Values from experiment

[experimental] H6C6BrNO (Pbca, 120 atoms per cell, 298 K, diffraction): unit-cell volume = 1377 Å³, or 11.48 Å³ per atom
[experimental] RbNpCuS3 (Cmcm, Z = 4, single crystal, 100 K, single-crystal X-ray diffraction): unit-cell volume = 582.1 Å³, or 24.26 Å³ per atom
[experimental] K5Te3 (I4/m, Z = 4, X-ray diffraction): unit-cell volume = 1202 Å³, or 37.56 Å³ per atom
[experimental] Ba2TiSi2O8 (fresnoite, P4bm, Z = 2, single crystal, X-ray diffraction): unit-cell volume = 378.2 Å³, or 14.55 Å³ per atom
[experimental] Co2NbGa (Fm-3m, 16 atoms per cell): unit-cell volume = 210.6 Å³, or 13.17 Å³ per atom
[experimental] Cu2MnSn (cubic, Fm-3m, Z = 4): unit-cell volume = 235.8 Å³, or 14.74 Å³ per atom
[experimental] K2NpO4 (I4/mmm, 14 atoms per cell, powder, 295 K, X-ray diffraction): unit-cell volume = 242.7 Å³, or 17.34 Å³ per atom
[experimental] Ca3GeN (Pm-3m, 5 atoms per cell, powder X-ray diffraction): unit-cell volume = 107.7 Å³, or 21.53 Å³ per atom
[experimental] In2Te3 (α, ordered zincblende superstructure, F-43m, Z = 36): unit-cell volume = 6332 Å³, or 35.18 Å³ per atom
[experimental] PuB4 (tetragonal, P4/mbm, 20 atoms per cell): unit-cell volume = 201.9 Å³, or 10.09 Å³ per atom
[experimental] Nb3Si (Ti3P type, P42/n, Z = 8): unit-cell volume = 543.1 Å³, or 16.97 Å³ per atom
[experimental] SbSNF6 (Pbca, Z = 8, diffraction): unit-cell volume = 1226 Å³, or 17.02 Å³ per atom